Task: estimate the r2SCAN meta-GGA result for NbCuSi$_{2}$ (P4/nmm, tetragonal).
Answer: principal EFG component V$_{zz}$ at the Nb site -2.68 ×10²¹ V/m², Nb quadrupolar asymmetry parameter η$_{Q}$ 0.00, absolute value of the nuclear quadrupole coupling constant of niobium 20.7 MHz, max. NQR freq. (Nb) 3.46 MHz, principal EFG component V$_{zz}$ at the Cu site 1.78 ×10²¹ V/m² and Cu quadrupolar asymmetry parameter η$_{Q}$ 0.00

Q: What does r2SCAN+rVV10 give for BaZnCl4 (Pnna)?
A: The vibrational free energy F$_{vib}$ at T = 50 K is 26 meV per atom, the vibrational free energy F$_{vib}$ at T = 100 K is 20 meV per atom, the vibrational free energy F$_{vib}$ at T = 200 K is -5 meV per atom, the vibrational free energy F$_{vib}$ at T = 298 K is -41 meV per atom, the vibrational free energy F$_{vib}$ at T = 600 K is -193 meV per atom and the vibrational free energy F$_{vib}$ at T = 1000 K is -456 meV per atom.

Q: What does r2SCAN+rVV10 give for ordered BaAgSb$_{0.5}$P$_{0.5}$ (P$\bar{6}$m2, hexagonal)?
A: The average phonon frequency is 107 1/cm, the Debye temperature θ$_{D}$ from the average phonon frequency is 205 K, the max. phononic bandgap width is 0 1/cm, the E$_{ZPE}$ is 19.9 meV per atom and the specific heat at constant volume at 298 K is 0.227 kJ/(kg K).

Q: What does r2SCAN meta-GGA give for Y$_{3}$Au$_{2}$Zn (P4/mmm, tetragonal)?
A: The N(E$_{F}$) with SOC is 0.59 per eV per atom.

Q: What does r2SCAN meta-GGA give for CoPd$_{2}$Se$_{4}$ (C2/m, monoclinic)?
A: The total magnetic moment per atom is 0.12 Bohr magnetons per atom.

Task: estimate the r2SCAN+rVV10 result for I-4 Ni3P(110) on Fm-3m BaF2(110) (remark: this method failed a lab check: work of separation).
Answer: work of separation W$_{sep}$ 0.570 J/m²

Task: estimate the r2SCAN+rVV10 result for NbOF$_{3}$ (Aem2, orthorhombic) (at 300 K).
Answer: third-order force as a percentage of the second-order force for classical thermal displacements 16, percentage contribution of four-phonon processes to the scattering of heat-carrying phonons 21 and coherence contribution to lattice thermal conductivity in percent 14

Q: What does r2SCAN meta-GGA give for W2Mo (Cmmm)?
A: The a is 4.474 Å, the lattice parameter b is 13.41 Å and the c-axis length is 3.162 Å.

Task: estimate the HSE06 + spin-orbit coupling result for the interface of cadmium telluride with HgMgTe (Hg fraction 0.1875), (001) orientation, at the in-plane lattice constant of CdTe.
Answer: CBM of the second layer relative to the first layer 0.344 eV, VBM of the first layer relative to the second layer 0.399 eV, calculated band gap E$_{g}$ of the first layer 1.266 eV and calculated band gap E$_{g}$ of the second layer 2.010 eV

Q: What does r2SCAN meta-GGA give for Na$_{2}$BaP$_{2}$ (I4/mmm, tetragonal)?
A: The cell volume per atom is 24.7 A^3/atom.

Task: estimate the r2SCAN meta-GGA result for Y$_{4}$ZrCu$_{5}$ (P4/mmm, tetragonal).
Answer: magnetic polarization J 0.038 T and spin polarization at the Fermi level 11 %

Q: What does PET-OMAD-S (machine-learned potential) give for Cd$_{5}$OTe$_{4}$ (I$\bar{4}$m2, tetragonal)?
A: The incompressibility is 48 GPa.

Task: estimate the SOGGA result for Sc$_{6}$Sn$_{2}$O (Fm$\bar{3}$m, cubic).
Answer: mean density of states in a window of roughly ±0.4 eV centred on E$_{F}$ 1.147 states/eV per atom

Q: What does r2SCAN meta-GGA give for CuAg4S2 (R-3m)?
A: The principal EFG component V$_{zz}$ at the Cu site is -2.29 ×10²¹ V/m², the Cu quadrupolar asymmetry parameter η$_{Q}$ is 0.00, the absolute value of the nuclear quadrupole coupling constant of copper is 12.2 MHz, the max. NQR freq. (Cu) is 6.09 MHz, the principal EFG component V$_{zz}$ at the S site is 1.02 ×10²¹ V/m² and the S quadrupolar asymmetry parameter η$_{Q}$ is 0.00.

Task: estimate the r2SCAN+rVV10 result for Rb$_{3}$Sc$_{3}$PaTe$_{8}$ (R$\bar{3}$m, rhombohedral).
Answer: electron effective mass in the ab plane 0.99 m_0 and electron effective mass along c 1.2 m_0

Task: estimate the r2SCAN meta-GGA result for Sc3Nb (Pmm2) (remark: metallic, and in good metals electrons carry most of the heat).
Answer: B/G ratio 2.09, longitudinal wave velocity 5.49 km s⁻¹, transverse sound velocity 2.96 km s⁻¹, Debye sound velocity v$_{D}$ 3.31 km s⁻¹, θ$_{D}$ 350 K and theoretical minimum κ$_{L}$ 0.80 W/mK

Q: What does r2SCAN+rVV10 give for the ordered HgTe$_{0.25}$Se$_{0.5}$S$_{0.25}$ (110) surface (I$\bar{4}$2m, tetragonal) (half a layer of Se termination above Hg)?
A: The directionally averaged tensile surface stress is 0.2 N/m.

Q: What does r2SCAN+rVV10 with HSE06 band edges give for the Te vacancy ($\mathrm{V_{Te}}$) in ordered CdTe$_{0.25}$Se$_{0.75}$ (R3m, rhombohedral) (remark: further charges may be stable)?
A: The trap level E$_{t}$ − E$_{v}$ (+2/0) is 0.15 eV and the trap depth E$_{c}$ − E$_{t}$ (+2/0) is 0.77 eV.

Task: estimate the r2SCAN meta-GGA result for NdCuAl$_{3}$ (I4mm, tetragonal).
Answer: elastic shear modulus 58.7 GPa, E 145 GPa, negative ratio of transverse to axial strain 0.23, density 5.08 g/cm^3, inverse volume compressibility 90.7 GPa and universal elastic anisotropy index 0.35

Task: estimate the r2SCAN meta-GGA result for BaLaGa$_{3}$O$_{7}$ (Cmm2, orthorhombic) (remark: without LO-TO splitting).
Answer: ω$_{max}$(Γ) 812 1/cm

Q: What does r2SCAN+U give for KNa$_{2}$BaFeTi$_{3}$Si$_{4}$O$_{18}$ (P1, triclinic)?
A: The m$_{e}$* (DOS) is 27 m_0, the effective density of states for electrons at T = 300 K is 3.6e+21 cm^-3, the gap to the next-higher conduction band in the same spin channel is 0.02 eV, the effective mass of holes is 15 m_0, the density of states effective mass of holes is 11 m_0 and the effective density of states at the valence band edge at 300 K is 8.8e+20 cm^-3.

Task: estimate the r2SCAN+rVV10 result for GeAt$_{2}$ (P$\bar{3}$m1, trigonal).
Answer: heat of formation -0.17 eV per atom

Task: estimate the r2SCAN and r2SCAN+rVV10 result for La$_{3}$AgSnSe$_{7}$ (P6$_{3}$, hexagonal).
Answer: static dielectric constant κ 16.6

Q: What does r2SCAN meta-GGA give for delafossite PdCoO$_{2}$ (R$\bar{3}$m, rhombohedral) (+1.5% uniaxial strain along [0001], other dimensions held) (remark: doubtful: two programs disagree under PBEsol)?
A: The c-axis Drude plasma frequency is 0.278 eV and the c-axis resistivity scaling figure of merit (ρ$_{0λ}$) is 3915 10⁻¹⁶ Ω m².
In experiments on PdCoO2 (R-3m), the plasma energy is 0.285 eV (along c, at room temperature, from a fit to reflectance spectra, on a single crystal).